DFT results

formula & symmetry & system & functional & result & experimental value \\
\hline
SbBrCl2 & Pnma & - & HSE06+D3 & theoretical min. direct gap 4.39 eV; mass density 3.86 g cm⁻³; energy relative to competing phases 5 meV/atom & - \\
Na$_2$InGaTe$_4$ & I$\bar{4}$, tetragonal & - & HSE06+D3 & theoretical min. direct gap 2.29 eV; mass density 4.67 g cm⁻³ & - \\
Zn$_2$GaAsO$_6$ & C2/c, monoclinic & - & DFT-HSE06 & theoretical min. direct gap 3.96 eV; theoretical E$_g$ (with SOC) 3.92 eV & - \\
Ba$_2$BiInTe$_5$ & Cmc2$_1$, orthorhombic & - & DFT-HSE06 & theoretical min. direct gap 1.48 eV; theoretical E$_g$ (with SOC) 1.16 eV; theoretical direct band gap with SOC 1.16 eV & - \\
montroseite VO(OH) & - & - & DFT-HSE06 & theoretical min. direct gap 2.43 eV & - \\
K$_3$Cr$_{11}$S$_{18}$ & C2/m, monoclinic & - & DFT-HSE06 & theoretical min. direct gap 2.31 eV & - \\
TaON & Pbca, orthorhombic & - & DFT-HSE06 & theoretical min. direct gap 3.40 eV & TaON (C2/m): smallest direct gap 2.59 eV (powder, optical) \\
CsRbVS3 & C2/m & - & r²SCAN+rVV10 & theoretical min. direct gap 0.99 eV & - \\
alpha-Zn$_2$V$_2$O$_7$ & - & - & GW (G0W0 from r²SCAN) & theoretical min. direct gap 4.67 eV; Z(VBM) 0.74; quasiparticle residue at the bottom of the conduction band 0.73; theoretical E$_g$ (with SOC) 4.56 eV; theoretical direct band gap with SOC 4.67 eV & - \\
SiTe2 & I-42d & - & DFT-HSE06 & theoretical min. direct gap 2.15 eV; theoretical E$_g$ (with SOC) 1.36 eV; theoretical direct band gap with SOC 1.95 eV & - \\
monoclinic Ag$_3$VO$_4$ & - & using the r²SCAN-relaxed structure & TASK & theoretical min. direct gap 2.00 eV & - \\
Cs$_6$H$_4$S & Cmcm, orthorhombic & - & r²SCAN+rVV10 & theoretical min. direct gap 2.72 eV & - \\
double perovskite Cs$_2$NaFeCl$_6$ & - & - & DFT-HSE06 & theoretical min. direct gap 3.15 eV & band gap 2.07 eV \\
Rb$_2$CaPaTe$_4$ & P2/m, monoclinic & - & r²SCAN+rVV10 & theoretical min. direct gap 0.80 eV; theoretical E$_g$ (with SOC) 0.61 eV & - \\
Tl$_4$PbTe$_3$ & I4/mcm, tetragonal & based on the r²SCAN-rVV10 crystal structure & QSGW & theoretical min. direct gap 0.85 eV & band gap 0.19 eV (tetragonal, single crystal, ellipsometry / UV-vis diffuse reflectance) \\
Cs$_3$NbTeS$_3$ & R3m, rhombohedral & - & r²SCAN+rVV10 & theoretical min. direct gap 2.54 eV; theoretical E$_g$ (with SOC) 2.38 eV & - \\